When L12 Ir3Ti is calculated with DFT-PBEsol, the min. optical phonon freq. at Γ (imag. as negative) is 133.7 cm-1, the isotropically averaged linear thermal expansion coefficient (TEC) at 300 K is 6.525 ppm/°C, the mean Gruneisen parameter ⟨γ⟩ (300 K) is 2.272, the heat capacity at constant pressure (300 K) is 97.28 J/(mol K) and the entropy at 298.15 K is 130.20 J/(mol K).
We ran DFT-PBEsol on Sc6Mg2C in Fm-3m, cubic and found that its min. optical phonon freq. at Γ (imag. as negative) is 57.70 cm-1, its isotropically averaged linear thermal expansion coefficient (TEC) at 300 K is 9.263 ppm/°C, its mean Gruneisen parameter ⟨γ⟩ (300 K) is 0.960, its heat capacity at constant pressure (300 K) is 212.22 J/(mol K) and its entropy at 298.15 K is 257.22 J/(mol K).
We ran PET-OMAD-S (machine-learned potential) on AlPtPd2 in P4/mmm, tetragonal and found that its min. optical phonon freq. at Γ (imag. as negative) is 100.2 cm-1, its isotropically averaged linear thermal expansion coefficient (TEC) at 300 K is 10.36 ppm/°C, its mean Gruneisen parameter ⟨γ⟩ (300 K) is 2.241, its heat capacity at constant pressure (300 K) is 95.08 J/(mol K) and its entropy at 298.15 K is 134.20 J/(mol K).
When AgPdSc2 in Fm-3m, cubic is calculated with PET-OMAD-S (machine-learned potential), the min. optical phonon freq. at Γ (imag. as negative) is 73.74 cm-1, the isotropically averaged linear thermal expansion coefficient (TEC) at 300 K is 14.39 ppm/°C, the mean Gruneisen parameter ⟨γ⟩ (300 K) is 2.006, the heat capacity at constant pressure (300 K) is 98.16 J/(mol K) and the entropy at 298.15 K is 158.84 J/(mol K).
When ordered CaS0.25Se0.75 in P4/mmm, tetragonal is calculated with DFT (r2SCAN), the min. optical phonon freq. at Γ (imag. as negative) is 67.33 cm-1, the isotropically averaged linear thermal expansion coefficient (TEC) at 300 K is 13.92 ppm/°C, the linear thermal expansivity normal to the c-axis at 300 K is 14.70 ppm/°C, the linear expansion coefficient α∥c at 300 K is 12.36 ppm/°C, the mean Gruneisen parameter ⟨γ⟩ (300 K) is 1.464 and the heat capacity at constant pressure (300 K) is 48.06 J/(mol K).
We ran DFT-PBEsol on Sr3SSe2 in Immm, orthorhombic and found that its min. optical phonon freq. at Γ (imag. as negative) is 90.21 cm-1, its one-third of the trace of the high-frequency dielectric tensor is 5.236, its isotropically averaged linear thermal expansion coefficient (TEC) at 300 K is 13.80 ppm/°C, its mean Gruneisen parameter ⟨γ⟩ (300 K) is 1.423, its heat capacity at constant pressure (300 K) is 147.00 J/(mol K) and its entropy at 298.15 K is 232.14 J/(mol K).
We ran DFT-PBEsol on ZnHgCd2Te4 in P-4m2, tetragonal and found that its min. optical phonon freq. at Γ (imag. as negative) is 22.39 cm-1, its isotropically averaged linear thermal expansion coefficient (TEC) at 300 K is 6.084 ppm/°C, its mean Gruneisen parameter ⟨γ⟩ (300 K) is 0.642, its heat capacity at constant pressure (300 K) is 195.28 J/(mol K) and its entropy at 298.15 K is 378.88 J/(mol K).
We ran DFT-PBEsol on TaMoN in P4/nmm and found that its min. optical phonon freq. at Γ (imag. as negative) is 111.6 cm-1, its isotropically averaged linear thermal expansion coefficient (TEC) at 300 K is 5.001 ppm/°C, its mean Gruneisen parameter ⟨γ⟩ (300 K) is 1.763, its heat capacity at constant pressure (300 K) is 61.83 J/(mol K) and its entropy at 298.15 K is 67.77 J/(mol K).
When GaAl2Zr in I4/mmm, tetragonal is calculated with PET-OMAD-S (machine-learned potential), the min. optical phonon freq. at Γ (imag. as negative) is 86.94 cm-1, the isotropically averaged linear thermal expansion coefficient (TEC) at 300 K is 12.27 ppm/°C, the linear thermal expansivity normal to the c-axis at 300 K is 10.46 ppm/°C, the linear expansion coefficient α∥c at 300 K is 15.89 ppm/°C, the mean Gruneisen parameter ⟨γ⟩ (300 K) is 1.644 and the heat capacity at constant pressure (300 K) is 93.68 J/(mol K).
When TlAgTe in Pnma, orthorhombic is calculated with DFT (r2SCAN), the min. optical phonon freq. at Γ (imag. as negative) is 21.80 cm-1, the isotropically averaged linear thermal expansion coefficient (TEC) at 300 K is 28.85 ppm/°C, the mean Gruneisen parameter ⟨γ⟩ (300 K) is 2.318, the heat capacity at constant pressure (300 K) is 78.54 J/(mol K) and the entropy at 298.15 K is 176.52 J/(mol K). As measured, it has a standard entropy of 178.7 J/(mol K) (298 K, EMF).
When Zr2N2O in I4/mmm is calculated with DFT (r2SCAN), the min. optical phonon freq. at Γ (imag. as negative) is 169.0 cm-1, the heat capacity at constant pressure (300 K) is 93.05 J/(mol K) and the entropy at 298.15 K is 93.40 J/(mol K).
When ScAgSe2 in P-3m1 is calculated with DFT (r2SCAN), the min. optical phonon freq. at Γ (imag. as negative) is 50.04 cm-1, the isotropically averaged linear thermal expansion coefficient (TEC) at 300 K is 19.81 ppm/°C, the linear thermal expansivity normal to the c-axis at 300 K is 15.39 ppm/°C, the linear expansion coefficient α∥c at 300 K is 28.65 ppm/°C, the mean Gruneisen parameter ⟨γ⟩ (300 K) is 2.246 and the heat capacity at constant pressure (300 K) is 99.68 J/(mol K).